Simulation summary

- Ta2Cu (I4/mmm), on the lattice of Ta2Pt: PET-OMat-S (machine-learned potential) lowest optical phonon frequency at Γ (imaginary shown as negative) 81.46 cm⁻¹
- CuAl7Ti8N16(312) slab (P-1): GGA-PBEsol work function 3.1 eV
- orthorhombic NiSi(111) grown on cubic Ti2C(100): r²SCAN+rVV10 interfacial work of separation 3.46 J m⁻², shortest interfacial contact distance 1.85 Å, contact potential difference Φ(NiSi) − Φ(Ti2C) 0.65 eV
- Cu3(SeO3)2Br2 (C2/m): r²SCAN+rVV10 average vibrational frequency of the copper atoms 193 cm⁻¹, average vibrational frequency of the selenium atoms 243 cm⁻¹, average vibrational frequency of the bromine atoms 94 cm⁻¹, average vibrational frequency of the oxygen atoms 453 cm⁻¹
- V2O3(SeO3)2 (P2_1/c), vanadium-site vacancy (v_V), site 4e at 0.39 0.13 0.63, in the growth that favours it most: r²SCAN+rVV10 with HSE06 band edges formation energy at the VBM for charge state -3 12.73 eV, formation energy at the VBM for charge state -4 16.08 eV, formation energy at the VBM for charge state -5 18.65 eV
- LaPd2P2 (I4/mmm): r²SCAN stiffness coefficient c11 197 GPa, stiffness coefficient c12 82.7 GPa, stiffness coefficient c13 106 GPa, stiffness coefficient c33 206 GPa, stiffness coefficient c44 74.7 GPa, stiffness coefficient c66 43.7 GPa
- Yb2CdO2(SO4) (P-1): r²SCAN magnitude of the spin contribution to the ytterbium magnetic moment in the presence of SOC 0.38 Bohr magnetons, net spin moment with SOC 0.78 μB per formula unit
- Sr4N2Se (Cmcm): r²SCAN N-site Vzz -1.07 ×10²¹ V/m², quadrupole asymmetry parameter for nitrogen 0.28, N quadrupolar coupling constant CQ (absolute value) 0.531 MHz, highest ν_NQR(N) 0.435 MHz, Se-site Vzz -6.79 ×10²¹ V/m², quadrupole asymmetry parameter for selenium 0.32
- B2 LaAg: r²SCAN compression modulus 55 GPa [experiment: bulk modulus 48.9 GPa (270 K, from measured elastic constants)]
- GeAsTe2(101) slab (Pmmm), terminated by 2 Te, with GeAs beneath: r²SCAN+rVV10 work function 4.7 eV
- C2N2Se (Cmce), at 8 GPa: HSE06+D3(BJ) computed Eg 3.9 eV
- LaRh2Al3 (Cmcm): r²SCAN heat of formation -0.9 eV atom⁻¹
- ordered BaHf0.5Zr0.5O3 (Fm-3m): r²SCAN shifted to the HSE06 gap n∞ 2.03, optical dielectric constant 4.11, 589 nm refractive index 2.07, νd 39, photon energy hν at the 1 per micron onset of direct absorption 5.12 eV, computed onset–gap separation (E_onset − E_gap) 0.21 eV
- Sc3SnN2 (P6_3/mmc), neutral interstitial tin (Sn_i), 36-atom cell: r²SCAN maximum host-atom displacement 0.750 Å
- La2Pd4InGe3 (P-4m2): r²SCAN spectral extent of optical hyperbolicity 0.00 eV, interband ε2 averaged over 800–2500 nm 29
- PdPt3Si4 (P-1): AM05 average DOS within approximately ±0.4 eV of the Fermi level 0.250 states/eV per atom
- ordered Mg0.25Cd0.75S0.5Te0.5 (Cm): HSE computed Eg 1.7 eV
- pyrochlore Lu2Pt2O7, -1.2% biaxial strain in the (111) plane: r²SCAN atomic volume 12 Å^3/atom
- TiNb14Sn (P4/mmm): r²SCAN atomic volume 18 Å^3/atom
- CuAu-ordered copper indium telluride: r²SCAN+rVV10 Cu-site Vzz -0.42 ×10²¹ V/m², quadrupole asymmetry parameter for copper 0.00, Cu quadrupolar coupling constant CQ (absolute value) 2.24 MHz, highest ν_NQR(Cu) 1.12 MHz, In-site Vzz -1.48 ×10²¹ V/m², quadrupole asymmetry parameter for indium 0.00
- Ca2Rh4PtB4 (Fmmm): r²SCAN mean Bader basin volume V_Bader of Ca 12.8 Å3, mean Bader basin volume V_Bader of Rh 17.2 Å3, mean Bader basin volume V_Bader of Pt 21.2 Å3, mean Bader basin volume V_Bader of B 8.9 Å3
- LaAuZn2Al (Imm2): r²SCAN atomic volume 20 Å^3/atom
- NbRu4Al3 (Cmmm): r²SCAN atomic volume 14 Å^3/atom
- AgBC4N4 (P-43m), Ru substituting for Ag, 1 in 4: r²SCAN computed max. energy gap near EF 1.950 eV, computed highest occupied to lowest unoccupied eigenvalue gap 1.950 eV